| formula | symmetry | system | theory | remark | result | observed |
|---|---|---|---|---|---|---|
| CuCdMg2S4 | R3m | - | PET-MAD-S 1.6 (machine-learned potential) | - | average volume per atom 17.6 Å³/atom | - |
| ScAu2Al | Cmcm | - | DFT (r2SCAN) | - | calculated electronic band gap 0.00 eV | ScAu2Al (Fm-3m): band gap 0 eV (a metal, no gap) |
| Al5RhFe4 | Pmmm | - | DFT (r2SCAN) | - | rhodium electric field gradient (Vzz) 5.25 ×10²¹ V/m²; ηQ(Rh) 0.12 | - |
| elpasolite GdLiCs2Br6 | - | - | r²SCAN+rVV10 | - | average QTAIM charge of Cs 0.86 e; average QTAIM charge of Li 0.91 e; average QTAIM charge of Gd 1.99 e; average QTAIM charge of Br -0.77 e | - |
| (NH4)2CrF5·6H2O | P-3c1 | - | r²SCAN+U+rVV10 | - | effective density of states in the valence band at 300 K 1.3e+21 per cm³; spacing between the uppermost valence band and the next one of like spin 0.00 eV; depth of the opposite-spin valence-band top below the VBM 1.34 eV | - |
| orthorhombic perovskite strontium stannate | Pnma | antisite Sr on the Sn sublattice | r²SCAN with HSE06 band edges | further charges may be stable | E(2-/1-) - E_VBM 1.55 eV; E_CBM - E(2-/1-) 1.98 eV | - |
| Ga2HfY2 | - | (100) thin film, thickness t ≈ 14 Å (ordered-cell indices), Al substitution at the outermost Ga sites | DFT (PBEsol) | - | electron work function 3.33 eV | - |
| BiGaNi2Zr2 | I-42d | (112) facet, GaBi-terminated, with 2 Ni beneath, from the bulk band edges | hybrid DFT (HSE06) | - | surface ionization potential (IP) 5.08 eV | - |
| LiMn2N3 | Cmc21 | - | r²SCAN+DMFT at 600 K, paramagnetic | - | largest unscreened (instantaneous) local moment along one axis within DMFT 2.28 μB; DMFT gap in the paramagnetic phase 0.0 eV | - |
| ordered La3PSe1.5S0.5 | C2/m | - | r²SCAN+rVV10 | - | reflection dip wavelength λ_dip 650 nm; dip reflectivity R_dip 7 % | - |
| (C8H12N2)(C2H2O4) | P-1 | - | r²SCAN+rVV10 shifted to the HSE06 gap | - | n (λ = 589 nm, E at 18° to a) 1.57; refractive index at 589 nm at 39° to the c axis 1.75; refractive index at 589 nm in a direction 37° from the b axis 1.86 | - |
| GaBiSr2O5 | Cmc2_1 | - | DFT (r2SCAN) | - | bismuth electric field gradient (Vzz) -13.9 ×10²¹ V/m²; ηQ(Bi) 0.40; absolute value of the nuclear quadrupole coupling constant of bismuth 142 MHz; max. NQR freq. (Bi) 23.3 MHz; gallium electric field gradient (Vzz) 2.92 ×10²¹ V/m²; ηQ(Ga) 0.22 | - |
| HfSHCl | R3m | - | r²SCAN+D3(BJ) | - | mass density 6.169 g/cm³; mean nearest-neighbour distance 2.287 Å; a 3.462 Å; average Hf-site bond length (3 nearest neighbors) 2.003 Å | - |
| Co2La2Si | R-3m | - | r²SCAN+rVV10 | - | bulk modulus of elasticity 38.4 GPa | - |
| FeMoNb4 | P4/mmm | - | DFT (r2SCAN) | - | formation enthalpy -0.02 eV per atom | - |
| Cr2MnSe4 | Fd-3m | - | DFT (r2SCAN) | - | magnetic moment 1.57 Bohr magnetons per atom | - |